Within r²SCAN, hexagonal Ho$_7$Rh$_3$ intermetallic in P6$_3$mc, #186 is found to have a G of 22.3 GPa, an elastic modulus of 60.0 GPa, a transverse contraction ratio of 0.35, a crystal density of 9.76 g cm⁻³, a bulk modulus under hydrostatic loading of 63.6 GPa and an elastic anisotropy index Aᵁ of 0.14. Within r²SCAN, rhombohedral Ba$_2$PdPt$_3$ intermetallic in R-3m, #166 is found to have a G of 38.1 GPa, an elastic modulus of 102 GPa, a transverse contraction ratio of 0.34, a crystal density of 12.6 g cm⁻³, a bulk modulus under hydrostatic loading of 106 GPa and an elastic anisotropy index Aᵁ of 0.22. Within r²SCAN, tetragonal Sr$_2$Au$_4$GaGe$_3$ (strontium gold gallium germanide) in P-4m2, #115 is found to have a G of 28.5 GPa, an elastic modulus of 76.4 GPa, a transverse contraction ratio of 0.34, a crystal density of 9.71 g cm⁻³, a bulk modulus under hydrostatic loading of 79.8 GPa and an elastic anisotropy index Aᵁ of 0.40. Experiment gives SrTiO3 (Pm-3m) a shear modulus of 116.8 GPa, a Young's modulus of 285 GPa and a Poisson's ratio of 0.24. Experiment gives SrTiO3 (perovskite, Pm-3m) a density of 5.12 g/cm³ (from unit-cell volume). Experiment gives SrTiO3 (tausonite, Pm-3m) a bulk modulus of 176 GPa (powder, isothermal, static compression). SrTiO3 in R-3 was studied in r²SCAN, where its G equals 54.2 GPa, its elastic modulus equals 143 GPa, its transverse contraction ratio equals 0.32, its crystal density equals 4.61 g cm⁻³, its bulk modulus under hydrostatic loading equals 127 GPa and its elastic anisotropy index Aᵁ equals 1.1. Within r²SCAN, Mn6NiGaN2 in Fm-3m is found to have a G of 93.6 GPa, an elastic modulus of 232 GPa, a transverse contraction ratio of 0.24, a crystal density of 6.67 g cm⁻³, a bulk modulus under hydrostatic loading of 147 GPa and an elastic anisotropy index Aᵁ of 0.07. Within r²SCAN, monoclinic MnGa$_2$AlS$_6$ (manganese gallium aluminum sulfide) in C2/c, #15 is found to have a G of 39.5 GPa, an elastic modulus of 102 GPa, a transverse contraction ratio of 0.29, a crystal density of 3.59 g cm⁻³, a bulk modulus under hydrostatic loading of 80.3 GPa and an elastic anisotropy index Aᵁ of 0.75. BiGaWO6 in P-31c, trigonal was studied in r²SCAN, where its G equals 65.4 GPa, its elastic modulus equals 171 GPa, its transverse contraction ratio equals 0.31, its crystal density equals 8.13 g cm⁻³, its bulk modulus under hydrostatic loading equals 144 GPa and its elastic anisotropy index Aᵁ equals 0.80. anti-rutile Ti$_2$N was studied in r²SCAN, where its G equals 123 GPa and its elastic modulus equals 310 GPa. tetragonal CaB$_4$ (calcium boride) in P4/mbm, #127 was studied in r²SCAN, where its G equals 122 GPa and its elastic modulus equals 287 GPa. Within r²SCAN, orthorhombic Zr$_6$Bi$_2$Te (zirconium bismuth telluride) in Amm2, #38 is found to have a G of 40.7 GPa, an elastic modulus of 109 GPa, a transverse contraction ratio of 0.33, a crystal density of 8.57 g cm⁻³, a bulk modulus under hydrostatic loading of 108 GPa and an elastic anisotropy index Aᵁ of 0.74. monoclinic Na$_2$Cr$_2$TiS$_6$ (sodium chromium titanium sulfide) in C2/m, #12 was studied in r²SCAN, where its G equals 32.4 GPa, its elastic modulus equals 80.2 GPa, its transverse contraction ratio equals 0.24, its crystal density equals 3.05 g cm⁻³, its bulk modulus under hydrostatic loading equals 48.8 GPa and its elastic anisotropy index Aᵁ equals 1.1. Experiment gives NiSi (Pnma) a Young's modulus of 132 GPa (average in polycrystalline thin film). Within r²SCAN, monoclinic NiSi (nickel silicide) in C2/m, #12 is found to have a G of 94 GPa and an elastic modulus of 243 GPa. Within r²SCAN, monoclinic Y$_2$Pd$_2$Zn$_3$ intermetallic in C2/m, #12 is found to have a G of 33.8 GPa, an elastic modulus of 90.6 GPa, a transverse contraction ratio of 0.34, a crystal density of 7.43 g cm⁻³, a bulk modulus under hydrostatic loading of 93.4 GPa and an elastic anisotropy index Aᵁ of 1.2. orthorhombic Sc$_3$CuC$_4$ (scandium copper carbide) in Immm, #71 was studied in r²SCAN, where its G equals 103 GPa, its elastic modulus equals 255 GPa, its transverse contraction ratio equals 0.24, its crystal density equals 4.46 g cm⁻³, its bulk modulus under hydrostatic loading equals 163 GPa and its elastic anisotropy index Aᵁ equals 0.40. Within r²SCAN, orthorhombic Cu$_5$AgAu$_6$ intermetallic in Immm, #71 is found to have a G of 28.7 GPa, an elastic modulus of 80.9 GPa, a transverse contraction ratio of 0.41, a crystal density of 14.8 g cm⁻³, a bulk modulus under hydrostatic loading of 151 GPa and an elastic anisotropy index Aᵁ of 3.4. rhombohedral H$_3$PO$_4$ in R3, #146 was studied in r2SCAN+rVV10, where its G equals 9 GPa and its elastic modulus equals 24 GPa. Cs2Se in Fm-3m was studied in r²SCAN, where its G equals 5 GPa and its elastic modulus equals 13 GPa. triclinic C$_{16}$H$_{18}$Cu$_3$N$_2$O$_{18}$P$_4$ in P-1, #2 was studied in r2SCAN+rVV10, where its G equals 14.7 GPa, its elastic modulus equals 37.8 GPa, its transverse contraction ratio equals 0.28, its crystal density equals 2.36 g cm⁻³, its bulk modulus under hydrostatic loading equals 22.0 GPa and its elastic anisotropy index Aᵁ equals 7.2. tetragonal TaAu$_8$ intermetallic in I4/mmm, #139 was studied in r²SCAN, where its G equals 24 GPa and its elastic modulus equals 67 GPa. Experimentally, TiO2 (I41/amd) has a density of 3.84 g/cm³ (anatase, specific gravity) and a bulk modulus of 183 GPa (anatase). Experimentally, TiO2 (phase not stated) has a Young's modulus of 283 GPa (298 K, isotropic average from single-crystal elastic constants) and a Poisson's ratio of 0.28 (polycrystal, 298 K). Experimentally, TiO2 (rutile, P42/mnm) has a shear modulus of 108.1 GPa (isotropic polycrystalline average). anatase TiO$_2$ in I4$_1$/amd, #141 was studied in r²SCAN, where its G equals 61.8 GPa, its elastic modulus equals 168 GPa, its transverse contraction ratio equals 0.36, its crystal density equals 3.88 g cm⁻³, its bulk modulus under hydrostatic loading equals 190 GPa and its elastic anisotropy index Aᵁ equals 0.57. Ni4Fe4PdS8 in F-43m was studied in r²SCAN, where its G equals 30.3 GPa, its elastic modulus equals 80.9 GPa, its transverse contraction ratio equals 0.34, its crystal density equals 4.99 g cm⁻³, its bulk modulus under hydrostatic loading equals 82.3 GPa and its elastic anisotropy index Aᵁ equals 0.13. orthorhombic RbVO(PO$_4$) in P2$_1$2$_1$2$_1$, #19 was studied in r2SCAN+U, where its G equals 18.4 GPa, its elastic modulus equals 47.6 GPa, its transverse contraction ratio equals 0.29, its crystal density equals 3.26 g cm⁻³, its bulk modulus under hydrostatic loading equals 37.5 GPa and its elastic anisotropy index Aᵁ equals 1.1. BaLaCuO4 in I4mm was studied in r²SCAN, where its G equals 63.4 GPa, its elastic modulus equals 163 GPa, its transverse contraction ratio equals 0.28, its crystal density equals 6.82 g cm⁻³, its bulk modulus under hydrostatic loading equals 123 GPa and its elastic anisotropy index Aᵁ equals 0.34. orthorhombic La$_4$PdGa$_3$ intermetallic in Pmm2, #25 was studied in r²SCAN, where its G equals 17.7 GPa, its elastic modulus equals 47.7 GPa, its transverse contraction ratio equals 0.35, its crystal density equals 6.63 g cm⁻³, its bulk modulus under hydrostatic loading equals 53.4 GPa and its elastic anisotropy index Aᵁ equals 0.90.